First-principles data

formula, symmetry, system, functional, remark, result, measured
Y4N2Te2S, C2/m, holes, r2SCAN + SOC, "The undoped crystal's own electrons and holes change the coefficient by 10 μV/K or more up to 10¹⁸ per cm³ at 900 K, and the second set's often at heavier doping and lower temperature too. Those values hang on the gap, and on giving electrons and holes the same relaxation time. r2SCAN usually makes a gap too narrow. HSE06 gives these bands a gap of 1.51 eV", maximum PF/τ at 300 K 7.7 ×10¹⁰ W/(m K² s); maximum PF/τ at 600 K 16 ×10¹⁰ W/(m K² s); maximum PF/τ at 900 K 28 ×10¹⁰ W/(m K² s), -
Sc2NiIrGa4, Amm2, -, r2SCAN meta-GGA, -, real part of the relative permittivity at 633 nm -0.07; imaginary relative permittivity (2nk) at 633 nm 20, -
CaLa3Mn4O10, "Pc, #7", -, r2SCAN+U, -, cell volume per atom 13.9 Å³ per atom, -
Zr5Ge3, "I4/mcm, #140", -, r2SCAN meta-GGA, -, cell volume per atom 19.8 Å³ per atom, -
1T-ZrS2, P-3m1, -, r2SCAN+rVV10, without LO-TO splitting, ω_max(Γ) 328 1/cm, "highest zone-centre phonon = 332.7 cm⁻¹ (1T trigonal (phase I), powder, Raman scattering)"
HfTiGaC, "P-3m1, #164", -, r2SCAN meta-GGA, -, second-order elastic constant C11 316 GPa; second-order elastic constant C12 71.9 GPa; second-order elastic constant C13 71.6 GPa; second-order elastic constant C33 273 GPa; second-order elastic constant C44 105 GPa; second-order elastic constant C14 -7.0 GPa, -
Ti6NbNi5, "Cmmm, #65", -, r2SCAN meta-GGA, -, DOS at EF 0.90 per eV per atom, -
"a-HfO2-La2O3 (30.7 mol% La2O3, balance HfO2)", -, -, r2SCAN meta-GGA, a learned potential made the glass, static relative permittivity εr 20.730, -
Se4O7, "P2_1, #4", -, "G0W0 from r2SCAN, before the exciton", -, "calculated Eg (G0W0, no excitonic correction) 3.98 eV", -
K2EuWO4(PO4), "Ibca, #73", -, r2SCAN meta-GGA, -, energy above the convex hull 0.0 meV/atom; cohesive energy of the solid 5.59 eV/atom; mass density 4.47 g/cc; formation enthalpy with spin-orbit coupling -2.674 eV/atom, -
ZrVAs, I4/mmm, -, r2SCAN meta-GGA, "The state that began with all its spins parallel has lost its moments, and lies 34 meV per spin above this order in r2SCAN, which is far less than parallel spins do in the model. So its spins don't follow the model, and none of these values can be relied on", avg. spin mag. moment per V (own + induced) 1.05 μB, -
MnSnF6, "Fm-3m, #225", -, r2SCAN+U, -, "calculated smallest direct band-gap energy Eg,dir 2.92 eV; calculated Eg (with SOC) 2.93 eV", -
ErPdTl(30-32) slab, "P-62m, #189", -, r2SCAN meta-GGA, -, E_surf 1.08 J/m^2, -
La2Al2I, "P6_3/mmc, #194", -, r2SCAN+rVV10, "metallic, and in good metals electrons carry most of the heat", K/G 1.43; longitudinal elastic wave velocity (vl) 4.44 km/s; S-wave velocity VS 2.67 km/s; average elastic wave velocity vm 2.95 km/s; Debye characteristic temperature 285 K; minimum phonon thermal conductivity 0.57 W/m·K, -
Rb4NpF10, "I4/m, #87", -, r2SCAN meta-GGA, -, cell volume per atom 20.3 Å³ per atom, -
Rb2BiPaO6, Fm-3m, -, r2SCAN meta-GGA, -, Bi–O nearest-neighbor distance 2.13 Å; Pa–O nearest-neighbor distance 2.17 Å; Rb–O nearest-neighbor distance 3.04 Å, -
BaIr2In9, P6/mmm, -, r2SCAN meta-GGA, -, wavenumber shift per unit pressure of the highest-lying mode 5.9 cm-1/GPa; Grüneisen parameter γi of the highest-wavenumber mode 1.56; minimum mode Grüneisen parameter γ_min (ω ≥ 50 cm-1) 0.6; volumetric elastic modulus 67 GPa, -
NaSiBO4, P63, -, r2SCAN meta-GGA, signs depend on the cell's orientation, electro-optic coefficient r13 -0.37 pm/V; electro-optic coefficient r51 -0.16 pm/V; electro-optic coefficient r41 0.09 pm/V; electro-optic coefficient r33 -0.03 pm/V, -
Y2Rh4IrB4, "Fmmm, #69", -, r2SCAN meta-GGA, -, DOS at EF 0.30 per eV per atom, -
BaW4O12, "Im-3m, #229", -, r2SCAN+U, -, magnetic moment per atom 0.02 Bohr magnetons per atom, -
Rb2GeS3, "C2/m, #12", -, r2SCAN+rVV10, -, cell volume per atom 30.0 Å³ per atom, "volume = 30.40 Å³/atom (296 K, diffraction)"
Hf3ZrCo, "Cmmm, #65", -, r2SCAN meta-GGA, -, Hf 5d PDOS at EF (states/eV/Hf atom) 0.83; Zr 4d PDOS at EF (states/eV/Zr atom) 1.23; Co 3d PDOS at EF (states/eV/Co atom) 0.51, -
NiVF6, R-3, -, r2SCAN meta-GGA, "not the ground state; doubtful: the run may have ended in a false, metastable or unconverged electronic or spin state", lowest zone-centre optic mode frequency (negative when imaginary) -908.4 1/cm, -
Ba5Ir2O9, "P321, #150", -, r2SCAN meta-GGA, -, compression modulus 85 GPa, -
Mg3Au2Ga4, "C2/m, #12", -, r2SCAN meta-GGA, -, volume-normalized absorption cross section of a small nanosphere in water (400–700 nm) 11 μm²/μm³; volume-normalized absorption cross section of a small nanosphere in water (700–1350 nm) 3.7 μm²/μm³, -
Pt3AgAu2, P-3m1, -, r2SCAN meta-GGA, -, dNN(Ag–Ag) 2.81 Å; dNN(Au–Au) 2.81 Å; dNN(Pt–Pt) 2.81 Å, -
amorphous MgAl2O4, -, "Zr on Al's site, mean over sites", HSE06 hybrid DFT, this method missed its lab check; a learned potential made the glass; only 1 of 6 sites gave a value, "vertical trap level above the valence band edge for q = 0 → -1 5.00 eV; vertical defect level below Ec, charge state 0 to -1 0.14 eV", -
Hf4FeCoP2, Pm, -, r2SCAN meta-GGA, -, E_form -0.85 eV/atom, -
In2BiSe, "I4_1/amd, #141", -, r2SCAN+rVV10, -, cell volume per atom 27.4 Å³ per atom, -
P63mc CdSe(10-10) on I4/mmm Ca4As2O(001), -, -, r2SCAN+rVV10, -, W_sep 0.79 J/m^2; shortest interatomic distance across the interface 2.66 Å; interfacial dipole 1.70 eV, -
a-Si0.79Ti0.13Al0.08O1.96, -, -, r2SCAN+rVV10, a learned potential made the glass, ρ 2.338 g/cc; tensile modulus 65.007 GPa; average coordination number of the cations 4.059; bond length (mean) 1.658 Å; E_form -3.011 eV/atom, -
Zr3AlC, "Cmcm, #63", -, r2SCAN meta-GGA, -, phonon energy at which the cumulative resistivity at 77 K reaches 50% of its total 16 meV, -